Simulation summary

In experiments on CsCeCdSe3 (Cmcm), a = 4.388, b = 15.758, c = 11.424 Å (153 K, diffraction, on the paper's own axes). According to GGA-PBEsol, CsCeCdSe<sub>3</sub> (space group No. 63) has a lattice constant a of 4.356 Å, a lattice constant b of 15.777 Å and a lattice constant c of 11.256 Å. Experimentally, AlOCl (Pmmn) has a = 3.61, b = 3.62, c = 7.67 Å (diffraction, on the paper's own axes). At the BLYP level, aluminum oxychloride (space group No. 59) (remark: it relaxed far from the starting structure) shows a lattice constant a of 3.213 Å, a lattice constant b of 3.666 Å and a lattice constant c of 12.825 Å. According to GGA-PBEsol, a (100) surface slab of Pd<sub>8</sub>CuIn<sub>2</sub> (thickness: approx. 13 Å, indexing: ordered cell) has a lattice constant a of 4.046 Å, a lattice constant b of 6.209 Å, a mean distance to the nearest neighbour of 2.653 Å and a height between the outermost atoms of 12.31 Å. According to HSE, La<sub>2</sub>CdPtO<sub>6</sub> (space group No. 148) has a lattice constant a of 5.912 Å, a lattice constant c of 13.62 Å, a density of 8.235 g/cm³, a mean distance to the nearest neighbour of 2.107 Å, a shortest distance from La to its first shell of neighbours of 2.359 Å and a longest distance from La to its first shell of neighbours of 2.635 Å. At the r²SCAN level, Ag4TeSe5 (space group I4/m) shows a lattice constant a of 8.861 Å, a lattice constant c of 5.567 Å, a density of 7.247 g/cm³, a mean distance to the nearest neighbour of 2.742 Å and a mean distance from Se to its 6 nearest neighbours of 2.797 Å. In experiments on GaTe (C2/m), a = 17.404, b = 4.077, c = 10.456 Å (on the paper's own axes). At the revPBE level, m-gallium telluride (remark: it relaxed far from the starting structure) shows a lattice constant a of 23.495 Å, a lattice constant b of 4.178 Å, a lattice constant c of 13.050 Å and a cell angle β of 121.79 degrees. In experiments on Bi2O3 (bismite, P21/c), the density is 9 g/cm³. At the GGA-PBEsol level, HPC-bismuth oxide shows a lattice constant a of 7.628 Å, a lattice constant c of 5.917 Å, a density of 10.38 g/cm³ and a mean distance to the nearest neighbour of 2.178 Å. At the r²SCAN level, RbCd4P2As (space group R-3m) (+1.5% biaxial strain in the (0001) plane) shows a lattice constant a of 4.474 Å, a lattice constant c of 36.73 Å, a density of 5.259 g/cm³, a mean distance to the nearest neighbour of 2.734 Å, a shortest distance from P to its first shell of neighbours of 2.569 Å and a longest distance from P to its first shell of neighbours of 2.621 Å. At the HSE level, OsRuFe2P8 (space group C2/m) (+2% uniaxial strain along [001]) shows a lattice constant a of 10.07 Å, a lattice constant b of 5.588 Å, a lattice constant c of 7.758 Å, a density of 6.615 g/cm³, a mean distance to the nearest neighbour of 2.260 Å and a shortest distance from Fe to its first shell of neighbours of 2.257 Å. At the r²SCAN level, Cu<sub>4</sub>CrSe<sub>4</sub> (space group No. 121) shows a lattice constant a of 5.578 Å and a lattice constant c of 11.24 Å. At the r²SCAN level, TaNbNi<sub>2</sub>Al<sub>4</sub> (space group No. 8) shows a lattice constant a of 8.964 Å, a lattice constant b of 3.765 Å and a lattice constant c of 7.602 Å. Experiment gives SrO (Fm-3m) a = 5.143 Å (diffraction). At the revPBE+D3 level, B1 strontium oxide shows a lattice constant a of 5.155 Å. At the HSE level, Mg<sub>2</sub>CdHgSe<sub>4</sub> (space group No. 8) shows a lattice constant a of 7.434 Å, a lattice constant b of 4.293 Å, a lattice constant c of 14.15 Å, a density of 5.063 g/cm³, a mean distance to the nearest neighbour of 2.603 Å and a mean distance from Cd to its 4 nearest neighbours of 2.652 Å. As measured, K2BaMnV2O8 (P-3m1) has a = 5.734, c = 7.386 Å (293 K, diffraction). At the r²SCAN level, K<sub>2</sub>BaMnV<sub>2</sub>O<sub>8</sub> (space group No. 164) shows a lattice constant a of 5.691 Å and a lattice constant c of 7.353 Å. According to r²SCAN, Mg3Hf2TiIr3Al3 (space group Imm2) (+1.5% biaxial strain in the (001) plane) has a lattice constant a of 4.544 Å, a lattice constant b of 13.62 Å, a lattice constant c of 6.228 Å, a density of 9.780 g/cm³, a mean distance to the nearest neighbour of 2.708 Å and a shortest distance from Al to its first shell of neighbours of 2.720 Å. According to r2SCAN+rVV10, ZrTa2SnSe8 (space group P2/m) (-2% uniaxial strain along [010]) has a lattice constant a of 8.931 Å, a lattice constant b of 3.586 Å, a lattice constant c of 9.165 Å, a density of 6.826 g/cm³, a mean distance to the nearest neighbour of 2.605 Å and a shortest distance from Zr to its first shell of neighbours of 2.666 Å.